Calculated properties

| Compound | Space group | System | Theory | Volume [Å^3/atom] | expt. |
|---|---|---|---|---|---|
| Fe6SnGe | P4/mmm | - | BEEF-vdW | 13.1 | - |
| TiSn3S4Se4 | P2/m, no. 10 | - | rev-vdW-DF2 | 23.7 | - |
| YBi23Ge2O40 | P1 | - | r2SCANh | 15.9 | - |
| BiTeCl | P63mc | - | r2SCAN+rVV10 | 33.0 | - |
| Nb4C2SnS | P-6m2, no. 187 | - | r2SCAN | 14.9 | - |
| In2Se3 | Cm, no. 8 | - | r2SCAN+D3(BJ) | 26.1 | In2Se3 (R-3m): volume 27.85 Å³/atom (diffraction) |
| Ru | - | +3% axial strain in the [11-20] direction | EAM (force field) | 14.1 | unstrained Ru (P63/mmc): volume 13.55 Å³/atom (diffraction) |
| Al3IrNb2 | P63/mmc, no. 194 | - | r2SCAN | 15.5 | - |